Computed values

glassy As$_{19}$Ge$_{6}$Te$_{68}$Se$_{7}$ was studied in r2SCAN+rVV10 (remark: a learned potential made the glass), where its density equals 5.429 g/cm³, its Young's modulus equals 19.680 GPa, its mean coordination equals 2.420, its mean bond length equals 2.692 Å and its formation energy equals 0.088 eV/atom. monoclinic TaLaO$_{4}$ in P2$_{1}$/c, no. 14 was studied in PBEsol, where its density equals 7.913 g/cm³, its mean distance to the nearest neighbour equals 2.025 Å, its lattice constant a equals 7.624 Å, its lattice constant b equals 5.528 Å, its lattice constant c equals 7.789 Å and its β of the conventional cell equals 101.0 °. As measured, TaLaO4 (P21/c) has a = 7.63, b = 5.579, c = 7.822 Å (monoclinic P21/c, ceramic, 303 K, powder diffraction, on the paper's own axes). Sn$_{2}$SrO$_{5}$ in Pbam, no. 55 was studied in r2SCAN, where its density equals 6.02 g/cm³ and its cohesive energy equals 5.05 eV/atom. Within r2SCAN, GaInZnS$_{4}$ in I$\bar{4}$, no. 82 is found to have a density of 3.94 g/cm³, an energy above competing phases of 3 meV/atom and a cohesive energy of 3.50 eV/atom.